Measured properties

As measured, AlV3 (Pm-3n, 8 atoms per cell, X-ray powder diffraction) is found to have a cell volume V of 112.7 Å³.
As measured, Gd3Sc2Ga3O12 (garnet, Ia-3d, Z = 8) is found to have a cell volume V of 1985 Å³.
As measured, TiAl3 (TiAl3 type (DO22), I4/mmm, 8 atoms per cell) is found to have a cell volume V of 127.5 Å³.
TaN (hexagonal, CoSn type, P6/mmm, 6 atoms per cell, X-ray diffraction) was studied experimentally, and its cell volume V equals 67.93 Å³.
Th (α, fcc, Fm-3m, 4 atoms per cell, 298 K) was studied experimentally, and its cell volume V equals 131.6 Å³.
As measured, Na3P11 (Pbcn, Z = 4, diffraction) is found to have a cell volume V of 1275 Å³.
As measured, GdFe4P12 (filled skutterudite, Im-3, Z = 2) is found to have a cell volume V of 473.9 Å³.
HgSe (tiemannite, F-43m, 8 atoms per cell, synthetic, X-ray diffraction) was studied experimentally, and its cell volume V equals 225.3 Å³.
As measured, PtBr3 (R-3, hexagonal axes, 144 atoms per cell, single crystal, single-crystal X-ray diffraction) is found to have a cell volume V of 3897 Å³.
As measured, VSi2 (P6222, 9 atoms per cell, experimental value quoted from Chu et al. 1996) is found to have a cell volume V of 115.2 Å³.
PrBr3 (P63/m, 8 atoms per cell, diffraction) was studied experimentally, and its cell volume V equals 236.7 Å³.
Ho4RhIn (F-43m, Z = 16, X-ray diffraction) was studied experimentally, and its cell volume V equals 2456 Å³.